Compound  Symmetry  Case  Method  Remark  Result  measured
RbU₂O₅F  P4/mmm  -  r2SCAN+U  -  mean Rb Bader volume 21.1 Å3; mean U Bader volume 16.0 Å3; mean O Bader volume 15.9 Å3; mean F Bader volume 17.6 Å3  -
K4CaF6  R-3c  -  r2SCAN meta-GGA  -  mh* (ab plane) 34 m_e; effective hole mass along the crystallographic c axis 42 m_e  -
antifluorite Be₂C(111) on cubic InP(111)B  -  -  r2SCAN+rVV10 with HSE06 band edges  -  VBM of Be₂C relative to InP 0.45 eV; CBM of Be₂C relative to InP 0.98 eV  -
La₂Ni₃PdGe₄  P4̄m2  -  r2SCAN meta-GGA  -  plasma frequency 4.16 eV; Fermi velocity vF (rms) 4.35 ×10⁵ m/s; product of electrical resistivity ρ and carrier mean free path λ 12.9 ×10⁻¹⁶ Ω m²; smallest principal plasma frequency 2.79 eV; plasma frequency along the direction where it is highest 4.70 eV; ρλ product along the best axis 10.3 ×10⁻¹⁶ Ω m²  -
B20-type manganese monogermanide  -  -  optB86b-vdW  -  calculated bandgap 0.00 eV  band gap = 0 eV (a metal, no gap)
LaCe₂CuN₄  Cmcm  -  HSE06 hybrid DFT  -  calculated bandgap 1.84 eV  -
CaAu2F12  C2  -  r2SCAN+rVV10  -  dNN(Au–F) 1.88 Å; dNN(Ca–F) 2.26 Å  -
SnSeS  C2/m  at a temperature of 600 K  r2SCAN+rVV10  -  median speed of heat-carrying phonons along the highest-κ direction 2.3 km s⁻¹; median lifetime of the phonons responsible for heat conduction along the easiest heat-flow direction 8.2 ps  -
La₂MnZnAs₂Se₂  P4̄m2  -  PBEsol+DMFT  not the ground state  max. long-lived d moment (PM state) 4.417 μB; maximum short-time (τ = 0) d-shell moment 4.495 μB  -
W2SeS3  P63/mmc  -  r2SCAN+rVV10  -  mass density 8.00 g cm⁻³; formation energy with respect to competing phases 1 meV/atom; cohesive energy 5.61 eV/atom  -
monolayer MoSSe (Se side down) on graphite  -  -  r2SCAN+rVV10  -  unrelaxed work of adhesion 0.336 J/m²; monolayer–substrate separation 3.49 Å; WF of the contact 4.28 eV; VL shift on addition of the two-dimensional layer 0.991 eV  -
AgZn₂InTe₄  I4̄2m  -  r2SCAN+rVV10 and r2SCAN  -  Frohlich constant for electrons 0.194; e⁻ polaron binding energy 4.4 meV; electron effective mass including polaronic renormalisation 0.096 m_e; Frohlich coupling strength for holes 0.399; h⁺ polaron binding energy 9.0 meV; polaron-renormalized hole effective mass 0.41 m_e  -
Zr2Ni2AlBi  I-42d  electrons  HSE06+SOC  -  maximum S²σ/τ at room temperature 12 ×10¹⁰ W/(m K² s); maximum S²σ/τ at 600 K 31 ×10¹⁰ W/(m K² s); maximum S²σ/τ at 900 K 52 ×10¹⁰ W/(m K² s)  -
Pd₈AuGa₂  Immm  -  r2SCAN meta-GGA  -  plasma frequency 4.04 eV; Fermi velocity vF (rms) 5.01 ×10⁵ m/s; product of electrical resistivity ρ and carrier mean free path λ 16.8 ×10⁻¹⁶ Ω m²; smallest principal plasma frequency 3.88 eV; plasma frequency along the direction where it is highest 4.21 eV; ρλ product along the best axis 15.1 ×10⁻¹⁶ Ω m²  -
P-3m1 Ta2C(10-10) on Pnna BiNbO4(110)  -  -  r2SCAN+rVV10 with HSE06 band edges  this method failed a lab check: a barrier's change between two metals on one substrate  hole barrier height 3.54 eV  -
TiNiAg  I4mm  -  DFT (PBEsol)  -  stiffness matrix element C13 116.0 GPa; stiffness matrix element C33 216.4 GPa; stiffness matrix element C44 79.10 GPa; νH 0.334  -
BaNiHfS₃  Cmcm  -  r2SCAN meta-GGA  -  volume-normalised absorption cross-section of a small spherical particle in water over 400–700 nm 12 μm²/μm³; volume-normalised absorption cross-section of a small spherical particle in water over 700–1350 nm 2.4 μm²/μm³  -
C6H4Cl3N  P21  -  r2SCAN+rVV10  -  ΔE_hull 221 meV/atom; cohesive energy 4.73 eV/atom; mass density 1.83 g cm⁻³  -
MgThN₂  Pnma  -  r2SCAN meta-GGA  -  elastic stiffness constant C11 292 GPa; elastic stiffness constant C12 68.5 GPa; elastic stiffness constant C13 62.6 GPa; elastic stiffness constant C22 324 GPa; elastic stiffness constant C23 108 GPa; elastic stiffness constant C33 327 GPa  -
NbO(AsO₄)  P4/n  at a temperature of 600 K  r2SCAN meta-GGA  -  κ_lat 4.5 W/m·K; lattice thermal conductivity without isotope scattering 4.5 W/m·K; polycrystalline lattice thermal conductivity (100 nm grain size) 3.6 W/m·K; thermal diffusivity of the lattice 1.5 mm²/s; CV 2.95 MJ/(m³ K); anharmonic phonon linewidth as a percentage of phonon frequency (weighted by heat capacity) 3.0  -
Nb₂Pt₃  I4/mmm  -  r2SCAN meta-GGA  -  bulk modulus B0 244 GPa  -
Ba₃ZrAs₃  Cmce  -  r2SCAN+rVV10  -  dNN(Zr–As) 2.62 Å; dNN(Ba–As) 3.25 Å  -
CaPb₂TeO₆  P2₁/c  -  r2SCAN shifted to the HSE06 gap+SOC  -  direct absorption onset at α = 1 μm⁻¹ 4.03 eV; calculated onset–gap separation (E_onset − E_gap) 0.00 eV; direct absorption onset at α = 10 μm⁻¹ 4.22 eV; absorption coefficient at 589 nm from direct transitions 0.00 per μm; ideal solar cell efficiency for a 0.5 μm thick absorber with direct absorption only 0.0 %  -
KNOF₂  Pnma  (100) surface plane, top layer N, then O  r2SCAN meta-GGA  -  surface formation energy 0.21 J/m²  -
ZnV2O6  P-1  -  r2SCAN meta-GGA  -  r.m.s. amplitude of vibration of oxygen parallel to the a axis at 298 K 0.092 Å; rms displacement of O along the b axis at 298 K 0.089 Å; 298 K rms displacement ⟨u_c²⟩^(1/2) of oxygen atoms 0.089 Å  -
Y₂Mg₂Zn₁₅  R3̄m  -  r2SCAN meta-GGA  -  real relative permittivity (n² − k²) at 633 nm -1.5; imaginary part of the dielectric function at 633 nm 34  -
MgInCr₄Se₈  F4̄3m  -  r2SCAN meta-GGA  -  elastic stiffness constant C11 83.1 GPa; elastic stiffness constant C12 56.9 GPa; elastic stiffness constant C44 35.4 GPa  -
wurtzite cadmium selenide  -  -  r2SCAN+rVV10 and r2SCAN  -  max. longitudinal piezo coefficient e 0.32 C/m²; maximum longitudinal piezoelectric strain constant 7.9 pC/N; largest piezoelectric shear constant d 12.3 pC/N; hydrostatic d coefficient magnitude 0.5 pC/N; max. longitudinal piezo voltage constant g 85.4 mV m/N; maximum piezoelectric coupling k² for the thickness mode 1.4 %  -
NbRh₇  Fm3̄m  -  r2SCAN meta-GGA  -  calculated bandgap 0.00 eV  -
MgPb₂I₆  C2/m  uniaxially strained by -3% along [010]  optB88-vdW  -  energy relative to the unstrained structure 3.040 meV/atom; uniaxial stress σ (positive in tension) -0.803 GPa  -
P63/mmc BaNiO3(11-20) on Fm-3m KBr(100)  -  -  r2SCAN+rVV10 with HSE06 band edges  -  VBM of BaNiO₃ relative to KBr -0.629 eV; CBM of BaNiO₃ relative to KBr -2.95 eV  -
Zr₂Co₃CuAl₂  P3m1  -  r2SCAN meta-GGA  -  mean atomic volume 14.9 Å³ per atom  -